nickel magnesium germanide NiMgGe (space group P4/nmm)
functional: DFT-r2SCAN
ρλ along the c-axis: 11.53 10⁻¹⁶ Ω m²

Th(C2O4)2·2H2O (space group C2/c), (011) surface, ending in 4 O over O
functional: r²SCAN+rVV10
surface energy σ: 0.52 J/m²

Pb3GeO5 (space group P21), Pb vacancy, site 2a at 0.01 0 0.02
functional: r²SCAN with HSE06 band edges
remark: further charges may be stable
E_ZPL (electron capture, initial charge +2): 2.24 eV
lattice relaxation energy for electron capture by the +2 charge state: 0.56 eV
mean energy of the phonons coupled to electron capture by a center of charge +2: 51 meV
classical activation energy for non-radiative electron capture by a centre of charge +2: 1.26 eV
PL peak position for radiative electron capture by the +2 charge state: 1.68 eV
emission linewidth at 300 K for electron capture by the +2 charge state: 0.46 eV

cadmium zinc sulfide Cd2ZnS3 (space group Imm2), Li incorporated on the Cd sublattice
functional: DFT-HSE06
remark: further charges may be stable
(+1/-1) CTL above the VBM: 0.30 eV
(+1/-1) CTL below the CBM: 2.07 eV

aluminum tin antimonide AlSn4Sb5 (space group R3m)
functional: r²SCAN+rVV10 shifted to the HSE06 gap
RI (long-wavelength limit): 3.61
high-frequency dielectric constant: 13.0
n(589 nm): 3.96
birefringence Δn at long wavelengths: 0.119
birefringence Δn at 589 nm: 0.232
direct optical absorption onset E_onset at 1 μm⁻¹: 1.17 eV

Zr4Au3In intermetallic (space group P4/mmm)
functional: DFT-r2SCAN
remark: metallic, and in good metals electrons carry most of the heat
carrier thermal conductivity LσT at 300 K calculated with PBEsol: 28 W/m-K
B/G ratio: 2.51
longitudinal elastic wave velocity (v_l): 4.02 km/s
transverse elastic wave velocity v_t: 2.05 km/s
average acoustic velocity: 2.30 km/s
Debye temperature: 251 K
κ_min: 0.61 W/m-K

CdS0.114Se0.886 (space group P6_3mc), random-alloy phase
functional: r²SCAN+rVV10
alloy formation energy relative to the end members: 1.5 meV atom⁻¹
alloy interaction parameter: 0.030 eV per shared site
crystallographic density D_x: 5.52 g/cm³
deviation from Vegard's law, (V − V_Vegard)/V_Vegard: -0.1 %

La4C2F5 (space group Immm)
functional: DFT-r2SCAN
C12: 54.5 GPa
C13: 30.8 GPa
C22: 111 GPa
C23: 53.7 GPa
C33: 96.8 GPa

strontium magnesium nitride Sr6Mg2N (space group Fm-3m)
functional: DFT-r2SCAN
average Bader volume of Sr: 27.4 Å^3
average Bader volume of Mg: 70.7 Å^3
average Bader volume of N: 21.9 Å^3

paraelectric SbSI
functional: vdW-DF3-opt2
isotropic shear modulus: 12.5 GPa
Young's modulus (isotropic average): 31.6 GPa
ν (polycrystalline): 0.266
C11: 34.8 GPa
C12: 11.9 GPa
C13: 10.3 GPa

SrLaMgTaO6 (space group Pc), La vacancy
functional: r²SCAN with HSE06 band edges
number of unpaired spins in charge state +3: 0.00
number of unpaired spins in charge state +2: 1
number of unpaired spins in charge state +1: 0.00
number of unpaired spins in charge state -2: 1
number of unpaired spins in charge state -3: 0.00

LuSiB (space group P-6m2), (11-22) slab
functional: DFT-r2SCAN
E_vac − E_F: 3.91 eV

Heusler Rh2MnGe (space group Fm-3m)
functional: AM05
mean atomic volume: 13.3 Å³/atom

nickel gold antimonide NiAuSb2 (space group P-3m1)
functional: DFT-r2SCAN
average Bader volume of Ni: 12.9 Å^3
average Bader volume of Au: 22.6 Å^3
average Bader volume of Sb: 23.0 Å^3

MgWRu2 (space group Fm-3m)
functional: DFT-r2SCAN
remark: metallic, and in good metals electrons carry most of the heat
B/G ratio: 1.93
longitudinal elastic wave velocity (v_l): 5.95 km/s
transverse elastic wave velocity v_t: 3.29 km/s
average acoustic velocity: 3.67 km/s
Debye temperature: 448 K
κ_min: 1.2 W/m-K

β-CdP2 (space group P4_32_12)
functional: DFT-r2SCAN
F_vib(50 K): 43 meV atom⁻¹
F_vib(100 K): 39 meV atom⁻¹
F_vib(200 K): 23 meV atom⁻¹
F_vib(298 K): -3 meV atom⁻¹
F_vib(600 K): -124 meV atom⁻¹
F_vib(1000 K): -341 meV atom⁻¹

WTi3CN (space group Amm2)
functional: SOGGA
DOS within ~0.2 eV of E_F: 0.508 states/eV per atom

TiO2-II (space group Pbcn), H incorporated on the O sublattice, 1 in 32
functional: DFT-PBEsol
M_tot per cell: 0.975 μB
largest local magnetic moment (spin contribution): 0.082 μB

cerium bismuth plutonium oxide CeBiPuO2 (space group I4mm)
functional: DFT-r2SCAN
total magnetic moment per atom: 1.15 μB/atom

potassium cerium copper chloride K2CeCuCl8 (space group P-1)
functional: r²SCAN+U+rVV10
mean Bader charge on potassium atoms: 0.87 e
mean Bader charge on cerium atoms: 2.22 e
mean Bader charge on copper atoms: 1.01 e
mean Bader charge on chlorine atoms: -0.62 e

magnesium gallium germanide Mg8Ga2Ge (space group C2/m)
functional: DFT-r2SCAN
minimum Mg–Ga interatomic distance: 2.73 Å
minimum Mg–Ge interatomic distance: 2.76 Å

Pd2Ag2Al intermetallic (space group I4/mmm)
functional: DFT-r2SCAN
Re(ε) at 633 nm: -9.4
dielectric loss factor ε″ at 633 nm wavelength: 10

rocksalt HfC (space group Fm-3m), at 600 K
functional: DFT-r2SCAN
remark: metallic, and in good metals electrons carry most of the heat; by r2SCAN, their part is 56 W/(m K) at 300 K; the lattice part leaves out scattering by electrons, so may be too high
phonon thermal conductivity: 30 W/m-K
isotopically pure κ_ph: 31 W/m-K
lattice thermal conductivity at a crystallite size of 100 nm: 20 W/m-K
lattice thermal diffusivity (D_lat): 9.7 mm²/s
volumetric specific heat at constant volume: 3.06 MJ/(m³ K)
heat-capacity-weighted anharmonic linewidth-to-frequency ratio in percent: 1.5

I4/mmm CaO2(001) on F-43m ZnS(100)
functional: r²SCAN+rVV10 with HSE06 band edges
valence band lineup (CaO2 measured from ZnS): -1.37 eV

Zr3TiCu2 intermetallic (space group P4mm)
functional: DFT-r2SCAN
minimum Ti–Cu interatomic distance: 2.63 Å
minimum Zr–Cu interatomic distance: 2.85 Å

yttrium silver silicide YAg2Si2 (space group I4/mmm)
functional: DFT-HSE06
DOS within ~0.2 eV of E_F: 0.164 states/eV per atom

rhombohedral K2Sn2O3 (space group R-3m)
functional: DFT-r2SCAN
average electron effective mass: 0.48 m0

chalcopyrite CdGeAs2, +1.2% shear strain between [001] and [110]
functional: PET-OMAD-S (machine-learned potential)
remark: without LO-TO splitting
highest Γ-point phonon frequency: 257 cm⁻¹
measured: unstrained CdGeAs2 (I-42d): highest zone-centre phonon 273.7 cm⁻¹ (room-temperature micro-Raman)

BaScS2F (space group P4/mmm)
functional: DFT-r2SCAN
highest LO frequency of the IR-active modes: 471 cm⁻¹

LaCuZn4 intermetallic (space group P-6m2)
functional: DFT-r2SCAN
CIELAB lightness: 81
a* coordinate in CIELAB color space: -3
CIE 1976 b* coordinate: -4
chroma (C*_ab): 5

hafnium platinum sulfide Hf3PtS8 (space group P2/m), two-dimensional structure, 1 layer
functional: rVV10
ΔE_f: -1.27 eV per atom

aluminum tantalum telluride AlTa3Te6 (space group Pnma)
functional: r²SCAN+rVV10
density of states at the Fermi level with spin-orbit coupling: 0.49 per eV per atom